Computed values

compound  space group  method  remark  result  observed
LaIrIn5  No. 123  PBEsol  -  resistivity at 300 K of a square wire 8 nm wide 26.6 μΩ cm  -
zinc-blende copper(I) chloride  No. 216  r²SCAN  -  electronic permittivity 4.50; lowest optical vibration at Γ 156 cm⁻¹; highest vibration at Γ, with the longitudinal shift 194 cm⁻¹; mean frequency of the polar vibrations 156 cm⁻¹  electronic permittivity 3.7
POBr9  No. 11  r²SCAN+D4  -  density 3.47 g/cm³  -
SrTiN2  P4/nmm  r²SCAN  -  density 4.68 g/cm³; energy above competing phases -134 meV/atom; cohesive energy 5.62 eV/atom  -
Y4MgO4S3  No. 166  r²SCAN  -  density 4.48 g/cm³; energy above competing phases 0 meV/atom; cohesive energy 6.41 eV/atom  -
tin selenide (SnSe)  No. 160  r²SCAN+rVV10  -  density 6.07 g/cm³; energy above competing phases 39 meV/atom; cohesive energy 3.52 eV/atom  SnSe (Pnma): cohesive energy 619 kJ/mol, or 3.21 eV per atom (heats of formation); SnSe (orthorhombic distorted rock salt, Pnma): density 6.18 g/cm³ (300 K)
InTe  C2/m  LDA  doubtful: the gap is so narrow that the bands may be crossed or inverted  calculated smallest direct gap 0.170 eV  InTe (I4/mcm): band gap 0.22 eV (polycrystal, optical absorption)
Ga2AlAs3  No. 119  GFN1-xTB (tight binding)  -  lowest optical phonon at the zone centre (negative if imaginary) 58.20 cm⁻¹  -
Ti2O3(TeO3)  No. 157  r²SCAN  -  energy of formation -2.5 eV per atom  -
thallium(I) selenide (Tl2Se)  No. 157  r²SCAN+rVV10  -  density 8.76 g/cm³; cohesive energy 2.89 eV/atom  Tl2Se (phase not stated): density 9.05 g/cm³ (298 K), cohesive energy 2.37 eV per atom (heats of formation)
Ta5N6  No. 193  r²SCAN  -  volume 11 Å³ per atom  volume 10.92 Å³/atom (diffraction)
CaPbCr2O6  No. 44  r²SCAN  -  density 6.80 g/cm³; cohesive energy 5.10 eV/atom; states at Fermi level 0.24 per eV per atom  -